Calculated properties

crystal	space group	case	functional	remark	result	experiment
CuSnGe2O6	R3	-	rVV10	-	average volume per atom 12.1 A^3/atom	-
ZnGa2GeN4	I-42m	-	GW (G₀W₀@r2SCAN)	-	theoretical band gap 3.24 eV	ZnGa2GeN4 (alloy, P63mc): band gap = 3.02 eV
Ag2ZnSeBr2	Cmc21	-	r2SCAN+rVV10 shifted to the HSE06 gap	-	theoretical onset energy in excess of the band gap Eg 0.23 eV; photon energy hν at the 10 per micron onset of direct absorption 3.83 eV; direct optical absorption coefficient α at λ = 589 nm 0.00 per μm; ideal solar cell efficiency η (thickness L = 0.5 μm, direct absorption) 11.1 %	-
type-II clathrate germanium	Fd-3m	Sb_Ge, Wyck. 32e, frac. coords 0.22 0.22 0.22, defect's lowest-energy growth limit	r2SCAN with HSE06 band edges	further charges may be stable	formation energy ΔEf with the Fermi level at the center of the bandgap 0.07 eV	-
Ag(AsF6)2	P-1	-	r2SCAN+rVV10	-	mean Bader atomic volume of silver 14.9 Å^3; mean Bader atomic volume of arsenic 5.1 Å^3; mean Bader atomic volume of fluorine 13.6 Å^3	-
Ru2IrGa3	P4/mmm	-	DFT (r2SCAN)	-	ε″ (interband, 0.5 eV) 37; ε″ (interband, 0.75 eV) 13; ε″ (interband, 1 eV) 7.6; ε″ (interband, 1.25 eV) 6.4; ε″ (interband, 1.5 eV) 5.7; ε″ (interband, 2 eV) 8.2	-
Pt9Sn2Ge	P4/mmm	-	DFT (r2SCAN)	-	intensity reflection coefficient at 450 nm 61 %; intensity reflection coefficient at 550 nm 63 %; intensity reflection coefficient at 633 nm 59 %; intensity reflection coefficient at 650 nm 58 %	-
ScMoO2	P21/m	no spin	DFT (r2SCAN)	-	crystal density 5.34 g/cm^3; cohesive energy Ec 6.44 eV atom⁻¹; N(EF) 0.07 per eV per atom	-
Ag2PbGeF8	P2/m	-	r2SCAN shifted to the HSE06 gap	-	photon energy hν at the 1 per micron onset of direct absorption 4.37 eV; theoretical onset energy in excess of the band gap Eg 0.57 eV; photon energy hν at the 10 per micron onset of direct absorption 6.35 eV; direct optical absorption coefficient α at λ = 589 nm 0.00 per μm; ideal solar cell efficiency η (thickness L = 0.5 μm, direct absorption) 0.0 %	-
Ta2SnS4Se2	P3m1	under biaxial strain of -1.2% in the (0001) plane	rev-vdW-DF2	-	average volume per atom 21.2 A^3/atom	-
Hf3Ge2	P4/mbm	N_i	DFT (r2SCAN)	-	N binding energy (one added atom) 2.86 eV; ΔV on adding one N atom 1.4 Å^3; change in total cell magnetisation on addition of one nitrogen atom 0.00 μB	-
NbMnAu2	P4/mmm	-	DFT (r2SCAN)	-	Nb-site Vzz 2.65 ×10²¹ V/m²; electric field gradient asymmetry η at the niobium nucleus 0.00; absolute value of eQV_zz/h at the niobium nucleus 20.5 MHz; highest ν_NQR(Nb) 3.42 MHz; Mn-site Vzz 0.35 ×10²¹ V/m²; electric field gradient asymmetry η at the manganese nucleus 0.00	-